DFT results

Bi<sub>3</sub>Y<sub>6</sub>As<sub>2</sub>Te (C2/m, no. 12) by r2SCAN+rVV10 → PDOS(E<sub>F</sub>) of tellurium 5p orbitals per eV per atom of Te 0.048
calcium squarate (I4<sub>1</sub>/amd, no. 141) by r²SCAN → high-frequency dielectric constant ε<sub>∞</sub> 2.80, lattice contribution to the static dielectric constant 4.25, refr. index 1.67, double refraction 0.355, reflectance R (hν < E<sub>g</sub>) 0.063, electronic polarizability α<sub>e</sub> 10.9 Å³ per formula unit
beta-iron monoselenide (P4/nmm, no. 129) by r2SCAN+rVV10 → exfoliation energy without dispersion correction 4.8 meV Å⁻²
tribarium diantimonide (I-42d, no. 122) by r2SCAN+rVV10 → E<sub>f</sub> -1.3 eV atom⁻¹; vs measured: Ba3Sb2 (phase not stated): formation enthalpy = -733 kJ/mol
Nb3As (Pm-3n) by optPBE-vdW → density of electronic states g(E) within roughly 0.2 eV on either side of the Fermi level 0.600 states/eV per atom
CuLuSrTeSe<sub>2</sub> (Cmcm, no. 63) by r2SCAN+rVV10 → E<sub>f</sub> -1.6 eV atom⁻¹
NaFeSe2 (I-4m2) by MACE-MPA-0 (machine-learned potential) (remark: not the ground state) → cell volume per atom 23 Å³/atom
MgSc (P4/nmm, no. 129) by r²SCAN → real part ε<sub>1</sub> of the complex permittivity for 633 nm light -5.4, imaginary part of the relative permittivity at 633 nm 20
UNiKTe<sub>3</sub> (Cmcm, no. 63) by HSE06 → calculated energy gap 1.1 eV
PdSb<sub>2</sub>O<sub>4</sub> (P4/ncc, no. 130) by r²SCAN → electronic density of states N(E<sub>F</sub>) with SO coupling 0.11 per eV per atom
BiTeSe<sub>3</sub> (P2<sub>1</sub>/m, no. 11), P = 1 GPa by r²SCAN → maximum first-shell Se–neighbour separation r<sub>max</sub> 3.294 Å, ΔV/V<sub>0</sub> -4.034 %
CuPt<sub>4</sub>Ni<sub>5</sub> (C2/m, no. 12) by r²SCAN → Bader partial charge averaged over Ni sites 0.34 e, Bader partial charge averaged over Pt sites -0.50 e, Bader partial charge averaged over Cu sites 0.32 e
GdFr<sub>2</sub>F<sub>6</sub> (P-62m, no. 189) by r²SCAN → EFG tensor eigenvalue V<sub>zz</sub> for Fr 20.0 ×10²¹ V/m², Fr-site field-gradient asymmetry parameter 0.00, EFG tensor eigenvalue V<sub>zz</sub> for Gd -1.01 ×10²¹ V/m², Gd-site field-gradient asymmetry parameter 0.00, Gd quadrupolar coupling constant C<sub>Q</sub> (absolute value) 31.0 MHz, position of the highest-frequency peak in the gadolinium NQR spectrum 15.5 MHz
C<sub>19</sub>H<sub>12</sub>BrN<sub>3</sub>O<sub>2</sub> (P-1, no. 2) by r2SCAN+rVV10 → EFG tensor eigenvalue V<sub>zz</sub> for Br 72.4 ×10²¹ V/m², Br-site field-gradient asymmetry parameter 0.12, Br quadrupolar coupling constant C<sub>Q</sub> (absolute value) 540 MHz, position of the highest-frequency peak in the bromine NQR spectrum 271 MHz
Mg<sub>5</sub>SnO<sub>10</sub>B<sub>2</sub> (C2/m, no. 12) by HSE06 → calculated energy gap 5.9 eV
ordered In<sub>0.25</sub>Ga<sub>0.75</sub>N (Pmn2<sub>1</sub>, no. 31), temperature: 300 by r²SCAN → lattice contribution to the thermal conductivity at 300 K, maximized over direction (Boltzmann equation, r2SCAN functional) 84.75 W/mK, isotopically pure average lattice thermal conductivity at 300 K (r2SCAN, BTE) 84.98 W/mK, four-phonon scattering rate of heat-carrying phonons normalized to their total rate at 300 K (Boltzmann equation, r2SCAN functional) 4.1 %, mean free path above which phonons carry half of the heat at 300 K (Boltzmann transport, r²SCAN) 392.2 nm, κ<sub>lat</sub> along the a axis at 300 K from the phonon Boltzmann equation in r2SCAN 79.11 W/mK, κ<sub>L</sub> along b at 300 K (r2SCAN, phonon BTE) 68.58 W/mK; vs measured: In0.25Ga0.75N (alloy, P63mc): thermal conductivity = 2.8 W/(m K) (film, 608 nm, 295 K, time-domain thermoreflectance)